Calculated properties

When Ca<sub>2</sub>Si<sub>3</sub>GeO<sub>10</sub> (P-1, No. 2) is calculated with rigid-ion Morse (force field), the bulk modulus K is 160 GPa.

When HfAlNbN3 (P-3m1) (P-3m1 order with 33% unlike pairs) is calculated with PBEsol+DMFT, the highest long-lived on-site d-electron moment in the paramagnetic (PM) phase is 0.169 Bohr magnetons, the maximum equal-time d-shell moment is 1.628 Bohr magnetons and the quasiparticle mass enhancement factor m*/m<sub>b</sub> is 1.099.

We ran anisotropic Eliashberg theory in r²SCAN on B1 HoS and found that its T<sub>c</sub> (anisotropic Eliashberg, r2SCAN) is 3.9 K.

We ran r²SCAN+U on Na3Ca2WO6 (C2/m) and found that its magnetic transition temperature (MFA) is 6.4 K, its paramagnetic Curie temperature θ<sub>p</sub> is -6.6 K, its width of the magnon spectrum is 3.4 meV, its maximum spin-wave velocity is 3.3 km/s and its spin-wave velocity along the slowest direction is 0.22 km/s.

We ran PBEsol+DMFT on Ba<sub>2</sub>V<sub>2</sub>Se<sub>2</sub>OF<sub>2</sub> (I4/mmm, No. 139) (+0.75% uniaxial deformation along [100]) (remark: not the ground state) and found that its highest long-lived on-site d-electron moment in the paramagnetic (PM) phase is 2.913 Bohr magnetons and its maximum equal-time d-shell moment is 3.015 Bohr magnetons.

When Al<sub>8</sub>Ta<sub>6</sub>O<sub>27</sub>F (P1, No. 1) is calculated with DFT (r2SCAN), the total spin mag. moment incl. SO coupling is 1.00 μB per formula unit.

When a C dopant on a Si site paired with a H interstitial in zinc blende SiGe (ordered alloy) is calculated with hybrid DFT (HSE06) (remark: C_Si–H_i(+1) can rearrange into a lower defect; C_Si–H_i can rearrange into a lower defect), the (+/0) defect level above the top of the valence band is 0.16 eV and the (+/0) defect level below the bottom of the conduction band is 0.93 eV.

When PuB<sub>4</sub>O<sub>8</sub> (C2/c, No. 15) is calculated with DFT (r2SCAN), the distance to the convex hull is 6 meV atom⁻¹, the cohesive energy E<sub>c</sub> is 6.68 eV per atom, the ρ<sub>calc</sub> is 6.23 g/cm³ and the formation energy with SOC is -2.786 eV per atom.

We ran DFT (r2SCAN) on CrPt<sub>2</sub>Cu (Pmmm, No. 47) and found that its largest sphere-integrated spin magnetic moment is 2.93 Bohr magnetons.

When Cs2CeNi3S6 (Fmmm) is calculated with r²SCAN+rVV10, the distance to the convex hull is 10 meV atom⁻¹, the cohesive energy E<sub>c</sub> is 4.45 eV per atom and the ρ<sub>calc</sub> is 4.36 g/cm³.

When hole carriers in Ag<sub>2</sub>GaAlS<sub>4</sub> (I-4, No. 82) is calculated with HSE06 + spin-orbit coupling, the Seebeck coefficient at 900 K and a carrier concentration of 1e+18 cm⁻³ is 805 uV/K, the Seebeck coefficient at 900 K and a carrier concentration of 1e+19 cm⁻³ is 606 uV/K, the Seebeck coefficient at 900 K and a carrier concentration of 1e+20 cm⁻³ is 408 uV/K and the Seebeck coefficient at 900 K and a carrier concentration of 1e+21 cm⁻³ is 211 uV/K.

When an O-site vacancy in Li<sub>2</sub>TaNbO<sub>6</sub> (R3, No. 146) (Wyckoff position 9b at (0.05, 0.34, 0.78)) is calculated with DD-RSH-CAM (remark: further charges may be stable), the photoluminescence linewidth at 300 K for recombination of a valence-band hole with the defect in charge state +1 is 0.69 eV.

When La<sub>3</sub>GeN (P4/mbm, No. 127) is calculated with r²SCAN+rVV10, the first-neighbor distance r(La–N) is 2.52 angstrom and the first-neighbor distance r(La–Ge) is 3.20 angstrom.

When ScAg4 (I4/m) is calculated with DFT (r2SCAN), the stiffness matrix element C<sub>16</sub> is -12.3 GPa.

When Fr<sub>2</sub>BePo<sub>2</sub> (Ibam, No. 72) is calculated with r²SCAN+rVV10, the distance to the convex hull is 0.0 meV atom⁻¹, the ρ<sub>calc</sub> is 6.66 g/cm³ and the formation energy with SOC is -0.668 eV per atom.

We ran DFT (r2SCAN) on Ba<sub>2</sub>Zn<sub>3</sub>Ga (Fmmm, No. 69) (remark: metallic, and in good metals electrons carry most of the heat) and found that its bulk-to-shear modulus ratio is 4.65, its v<sub>l</sub> is 2.84 km/s, its transverse wave speed c<sub>T</sub> is 1.16 km/s, its v<sub>m</sub> is 1.31 km/s, its Debye temperature T<sub>D</sub> is 128 K and its κ<sub>L</sub>,min is 0.31 W/m-K.

We ran DFT (r2SCAN) on La8Cu7O19 (C2/c) and found that its stiffness matrix element C<sub>11</sub> is 220 GPa, its stiffness matrix element C<sub>12</sub> is 106 GPa, its stiffness matrix element C<sub>13</sub> is 94.1 GPa, its stiffness matrix element C<sub>22</sub> is 269 GPa, its stiffness matrix element C<sub>23</sub> is 94.5 GPa and its stiffness matrix element C<sub>33</sub> is 244 GPa.

We ran PET-MAD-S 1.6 (machine-learned potential) on As substituting for N (next to 2 Nb and 3 Ta) in TaNbN2 (P321) (1 in 18) and found that its ΔE<sub>sub</sub> is 5.18 eV.

We ran r²SCAN+U+rVV10 on CoBr2 (P-3m1) and found that its main component V<sub>zz</sub> of the EFG tensor at Co is 8.63 ×10²¹ V/m², its EFG asymmetry parameter η at the Co site is 0.00, its magnitude of e²qQ/h at the Co site is 87.6 MHz, its position of the highest-frequency peak in the cobalt NQR spectrum is 18.8 MHz, its main component V<sub>zz</sub> of the EFG tensor at Br is -3.75 ×10²¹ V/m² and its EFG asymmetry parameter η at the Br site is 0.00.

When BiHfTe (R-3m) is calculated with hybrid DFT (HSE06), the calculated energy band gap is 0.00 eV.

When ThMoB<sub>4</sub> (Cmmm, No. 65) is calculated with DFT (r2SCAN), the bulk modulus K is 226 GPa.

When Rb<sub>3</sub>LiCd<sub>2</sub>H<sub>8</sub> (P-3m1, No. 164) is calculated with r²SCAN + spin-orbit coupling, the valence-band spin splitting is 0.00 meV, the coefficient α of the SOC-induced valence-band spin splitting is 0.00 eV Å, the CB spin splitting is 0.00 meV and the k-linear conduction-band spin-splitting coefficient is 0.00 eV Å.

When Ag<sub>2</sub>InAlSe<sub>4</sub> (I-4, No. 82) is calculated with r²SCAN+rVV10 shifted to the HSE06 gap, the calculated energy difference ΔE (absorption onset minus band gap) is 0.13 eV, the direct-transition absorption onset at α = 10 × 10⁴ cm⁻¹ is 2.90 eV, the α<sub>dir</sub>(589 nm) is 4.5 per μm and the ideal solar cell efficiency η (thickness L = 0.5 μm, direct absorption) is 26.7 %.

We ran DFT (r2SCAN) on L12-ordered CoNi<sub>3</sub> and found that its net spin moment is 1.04 Bohr magnetons per atom. When CoNi3 (alloy, Fm-3m) is measured, the saturation moment per atom is 0.9625 μB (magnetic induction).

When K<sub>2</sub>Mn<sub>3</sub>Br<sub>8</sub> (C2/m, No. 12) is calculated with r²SCAN+U+rVV10, the distance to the convex hull is 33 meV atom⁻¹ and the ρ<sub>calc</sub> is 3.61 g/cm³.

We ran hybrid DFT (HSE06) on GaAl3SbAs3 (P3m1) and found that its calculated minimum direct band gap is 0.699 eV.

When ScMgZr<sub>2</sub> (P4/mmm, No. 123) is calculated with DFT (r2SCAN), the C<sub>abs</sub>/V of a small sphere in water (400–700 nm) is 16 μm²/μm³ and the C<sub>abs</sub>/V of a small sphere in water (700–1350 nm) is 5.2 μm²/μm³.

When A7 Sb is calculated with r²SCAN+rVV10, the DOS at E<sub>F</sub> is 0.074 per eV per atom.

When NiAs-type BaO (P63/mmc) (-2% biaxial strain in the (10-10) plane) is calculated with DFT-PBEsol, the strain energy per atom is 7.069 meV atom⁻¹ and the ⟨σ<sub>∥</sub>⟩ (tension positive) is -2.766 GPa.

We ran r²SCAN+rVV10 on C<sub>24</sub>H<sub>28</sub>F<sub>10</sub>N<sub>2</sub>O<sub>6</sub> (P-1, No. 2) and found that its enthalpy of formation is -0.49 eV per atom.

We ran hybrid DFT (HSE06) on a (10-14)-oriented surface of MgIn<sub>2</sub>N<sub>2</sub> (R-3m, No. 166) (In termination above N, from the bulk band edges) and found that its surface electron affinity (EA) is 3.20 eV.

We ran DFT (r2SCAN) on Y<sub>5</sub>ScAl<sub>6</sub> (Immm, No. 71) and found that its shear elastic modulus is 37.0 GPa, its Young's modulus is 94.1 GPa, its Poisson's ratio is 0.27, its ρ<sub>calc</sub> is 3.98 g/cm³, its bulk modulus is 68.0 GPa and its universal anisotropy index A^U is 4.6.